## w-BN in P6₃mc, hexagonal, under 9 GPa pressure
r²SCAN+D3(BJ) results
volume: 5.7 Å³/atom
experiment: BN (F-43m) at ambient pressure: volume 5.91 Å³/atom (diffraction)

## BeLiN in P4/nmm, tetragonal
r²SCAN results
volume: 7.2 Å³/atom
experiment: BeLiN (P21/c): volume 8.58 Å³/atom (diffraction)

## ordered ZnS₀.₅Se₀.₅ in P4̄m2, tetragonal, +4.5% (001) biaxial strain
r²SCAN+D3(BJ) results
volume: 21.3 Å³/atom

## LuYCo6B4 in P6/mmm
r²SCAN results
volume: 10.6 Å³/atom

## Au₂Hg₃S₄ in Pban, orthorhombic
r²SCAN+rVV10 results
volume: 23.9 Å³/atom

## KBiTi2O6 in R3
r²SCAN results
volume: 12.4 Å³/atom

## Y₂LiC in P3̄m1, trigonal
r²SCAN results
volume: 23.1 Å³/atom

## C15 V₂Zr in Fd3̄m, cubic
GGA-PBEsol results
volume: 15.9 Å³/atom
experiment: volume 17.09 Å³/atom (diffraction)